Within r²SCAN, Pb3(SeO3)2I2 (C2/c) is found to have a computed E_gap of 3.2 eV. Within r2SCAN+U+rVV10, monoclinic Cu3Se2O6F2 (No. 12) is found to have a computed E_gap of 2.2 eV. Within optB88-vdW, trigonal Sc5LuN6 (No. 164) is found to have a computed E_gap of 0.0 eV. monoclinic Cu2P3O10 (No. 11) was studied in HSE06, where its computed E_gap equals 0.2 eV. Within HSE06, monoclinic BeKCsBr4 (No. 11) is found to have a computed E_gap of 5.9 eV. Within HSE06, VTe (Cmcm) is found to have a computed E_gap of 0.4 eV. Within HSE06, tetragonal AuCs2Br5 (No. 107) is found to have a computed E_gap of 1.5 eV. tetragonal Ga2ZnS4 (No. 121) was studied in HSE06, where its computed E_gap equals 3.1 eV. ferroelectric LiNbO3 (R3c) was studied in GW (G0W0 from r2SCAN), where its computed E_gap equals 5.4 eV. Measurements on it find a band gap of 3.76 eV (powder, diffuse reflectance). tetragonal W2EuNaO8 (No. 82) was studied in HSE06, where its computed E_gap equals 3.1 eV. Within HSE06, monoclinic InTl2Fr (No. 11) is found to have a computed E_gap of 0.0 eV. tetragonal Al4CuIr (No. 97) was studied in HSE06, where its computed E_gap equals 0.0 eV. Na2Al2SeS3 (C2) was studied in HSE06, where its computed E_gap equals 4.4 eV. trigonal Hf2CaBa3O8 (No. 164) was studied in M05-2X, where its computed E_gap equals 8.1 eV. Within rMS-RPBEl, monoclinic SnRhTe (No. 14) (at 1 GPa) is found to have a computed E_gap of 0.2 eV. Within HSE12s+SOC, monoclinic RhCoNb2 (No. 12) is found to have a computed E_gap of 0.0 eV.